Computed values

Compound  Space group  Case  Theory  Remark  Volume [Å³ per atom]  lab value
HgCdOSe  Pca21  -  r2SCAN meta-GGA  -  21.5  -
BaHgAsH  P4/nmm  (001) in-plane biaxial strain of -1.5%  HSE06 hybrid DFT  doubtful: it relaxed to a cell whose proportions differ from the given one's by over 8%  22.9  -
InSe3 (indium selenide)  P1  -  r2SCAN+rVV10  -  29.8  -
intermetallic Ir2Co3  I4/mmm  -  PET-OMat-S (machine-learned potential)  -  12.4  -
ZnTe  R3m  -  DFT (PBEsol)  -  27.9  ZnTe (F-43m): volume 28.22 Å³/atom (diffraction)
Tb3In5S12 (terbium indium sulfide)  P2_1/m  -  r2SCAN meta-GGA  -  22.6  volume 22.64 Å³/atom (diffraction)
Cu2InAlSe4 (copper indium aluminum selenide)  I-4  -  HSE06 hybrid DFT  -  23.4  -
La2Sc2O (lanthanum scandium oxide)  P4/mmm  -  r2SCAN meta-GGA  -  24.2  -
FePt6Au  P4/mmm  -  DFT (PBEsol)  -  14.9  -
SnSiO4  Cmmm  -  SCAN  -  9.8  -
CuPd2O5 (copper palladium oxide)  C2/c  -  r2SCAN+U  -  10.7  -
ZrRu3Si2 (zirconium ruthenium silicide)  P6/mmm  -  HSE06 hybrid DFT  -  15.0  -
Ba4Nb2TeO12  R3m  -  r2SCAN meta-GGA  -  14.5  -
BaGa2O4 (barium gallate)  I4_1/a  -  r2SCAN+D3(BJ)-ATM  -  13.9  -
Sr2YBiCu2O7  Ima2  -  r2SCAN+U  -  13.8  -
intermetallic TaCu8  I4/mmm  -  DFT (PBEsol)  -  12.2  -